First-principles data

## Al1 Mo1 Ni1 Ru1 (F-43m)
PBEsol results
total magnetic moment per atom: 0.25 μB/atom

## ilmenite-type ZnSiO3 (R-3), -1.5% axial strain in the [1-100] direction
r2SCAN results
remark: without LO-TO splitting
maximum zone-center phonon frequency (no LO-TO splitting): 806 cm⁻¹

## Ag2 Cr1 O6 P1 (C2/m)
r2SCAN+U shifted to the HSE06 gap results
index of refraction along b at a wavelength of 589 nm: 2.33
principal index of refraction at λ = 589 nm with vibration direction 17° from c: 2.40
principal refractive index at 589 nm (15° from a): 3.14

## ScIrSbTe5 (C2/m)
r2SCAN+rVV10 results
mean atomic volume: 28.3 Å³ per atom

## In1 Ru5 Sc4 (P4/mmm)
r2SCAN results
remark: metallic, and in good metals electrons carry most of the heat
bulk/shear modulus ratio: 2.34
longitudinal wave speed c_L: 5.51 km s⁻¹
shear wave velocity: 2.87 km s⁻¹
mean sound speed: 3.22 km s⁻¹
Debye temperature: 377 K
amorphous limit of the lattice thermal conductivity: 0.97 W/m·K

## Al4 Ca2 Ge2 Ni1 (I4/mmm)
r2SCAN results
EFG asymmetry (Al): 0.75
absolute value of the nuclear quadrupole coupling constant of aluminum: 11.0 MHz
maximum aluminum nuclear quadrupole resonance (NQR) frequency: 3.02 MHz
V_zz(Ge): 0.66 ×10²¹ V/m²
EFG asymmetry (Ge): 0.00
absolute value of the nuclear quadrupole coupling constant of germanium: 3.11 MHz

## O4 Rh1 Sb1 (P2_1/c)
r2SCAN results
bulk/shear modulus ratio: 3.14
longitudinal wave speed c_L: 6.64 km s⁻¹
shear wave velocity: 3.14 km s⁻¹
mean sound speed: 3.53 km s⁻¹
Debye temperature: 470 K
amorphous limit of the lattice thermal conductivity: 1.4 W/m·K

## a-Ta2O5–TiO2 (53.8 mol% Ta2O5, 46.2 mol% TiO2)
r2SCAN with HSE06's shift results
remark: a learned potential made the glass
calculated Tauc bandgap E_g: 4.287 eV
RI at 633 nm: 2.205

## scheelite-type LuVO4
r2SCAN results
elastic stiffness constant C16: 29.7 GPa

## C2 La1 N1 Y2 (P-3m1), (0001) in-plane biaxial strain of +1%
r2SCAN results
lowest zone-center optical phonon frequency (negative if imaginary): 101.3 cm⁻¹

## ZrSn2Se6 (C2/m)
rVV10 results
lowest zone-center optical phonon frequency (negative if imaginary): 20.24 cm⁻¹

## F3 N2 O1 Sr6 (C2/m)
r2SCAN results
K_0: 57 GPa

## C3 Na3 O9 Y1 (Ama2)
r2SCAN results
ω_LO,max: 1614 cm⁻¹

## Bi1 O6 V1 Zn2 (P-1)
r2SCAN results
Fröhlich α (holes): 4.82
binding energy of the hole polaron: 259 meV
hole effective mass including the polaron correction: 13 m_0
mean LO phonon frequency ω_LO: 50 meV

## Cl1 Cu1 In2 S3 (R-3m)
r2SCAN results
absolute value of the nuclear quadrupole coupling constant of sulfur: 0.793 MHz
maximum sulfur nuclear quadrupole resonance (NQR) frequency: 0.400 MHz
V_zz(Cl): 1.36 ×10²¹ V/m²
EFG asymmetry (Cl): 0.00
absolute value of the nuclear quadrupole coupling constant of chlorine: 2.68 MHz
maximum chlorine nuclear quadrupole resonance (NQR) frequency: 1.34 MHz

## Mn3ICl7 (Cm)
r2SCAN results
asymptotic Curie temperature: 44 K
magnon bandwidth W: 36 meV

## Ag2 Ga1 In1 Sr1 (Imm2)
r2SCAN results
occupation n_4s per Ga atom: 1.3
centroid of the occupied Ga 4s PDOS (E_F = 0): -6.41 eV
occupation n_4p per Ga atom: 2.7
centroid of the occupied Ga 4p PDOS (E_F = 0): -2.44 eV

## wurtzite ZnO (P6_3mc), +0.5% axial strain in the [1-100] direction
rigid-ion Morse (force field) results
remark: without LO-TO splitting
maximum zone-center phonon frequency (no LO-TO splitting): 657 cm⁻¹
experiment: unstrained ZnO (P63mc): highest zone-centre phonon 551.7 cm⁻¹ (single crystal, 10 K, inelastic neutron scattering)

## scheelite-type CaSeO4, substitutional cobalt on the calcium site (CoCa)
r2SCAN with HSE06 band edges results
remark: further charges may be stable
(2-/3-) defect level above the top of the valence band: 5.54 eV

## Cd1 Cu2 Ge1 Te4(001) surface (I-42m), terminated by half a layer of Cu over 2 Te, from the bulk band edges
HSE06 results
surface ionisation energy: 4.92 eV

## Au2 Ir1 Sc1 (P4/mmm)
r2SCAN results
first-neighbor distance r(Au–Au): 2.81 angstrom
first-neighbor distance r(Sc–Ir): 2.81 angstrom

## Se3 Ta1 Te1 W1 (P3m1), +3% shear deformation between [0001] and [1-100]
HISS results
DOS within ~0.2 eV of E_F: 0.377 states/eV per atom

## TaVSi2P2 (P4mm), on the lattice of TaVSi2As2
r2SCAN results
lowest zone-center optical phonon frequency (negative if imaginary): 117.2 cm⁻¹

## C1 Hf1 In1 Sc2 (P4/mmm)
r2SCAN results
mean atomic volume: 18.5 Å³ per atom